DFT results

Formula	Space group	Theory	non-SOC r2SCAN band gap [eV]	lab value
RbMgAuSe2	Cmme, No. 67	r²SCAN	2.48	-
La2SiO4(CN2)	P21/c, No. 14	r²SCAN	4.31	-
Sr3PbF8	I4/mmm, No. 139	r²SCAN	5.81	-
K4CrO5	I4, No. 79	r²SCAN	1.50	-
TlAcBi2O6	R3, No. 146	r²SCAN	2.48	-
Ba2CuPO	P21/m	r²SCAN	0.77	-
Nb4Co5Bi5	I-4, No. 82	r²SCAN	1.06	-
Ag2TeSeS2	Cc, No. 9	r²SCAN	1.08	-
MgB2C2	Cmce, No. 64	r²SCAN	1.30	-
BaIn2O4	P21/m	r²SCAN	2.80	BaIn2O4 (monoclinic, P21/c): band gap = 2.8 eV (powder, diffuse reflectance)
CsBa2ReO6	R-3, No. 148	r²SCAN	2.47	-
BiScO3	R-3, No. 148	r²SCAN	2.78	-
C11H13BrN2O	P21, No. 4	r²SCAN	4.03	-
Rb2PdS2	Immm, No. 71	r²SCAN	1.33	-
ZnBrF	P21/c, No. 14	r²SCAN	4.19	-
K2NaInAs2	Ibam, No. 72	r²SCAN	1.23	-
Ba3In2As4	Pnnm	r²SCAN	0.47	-
BiAlSe3	Ama2, No. 40	r²SCAN	1.95	-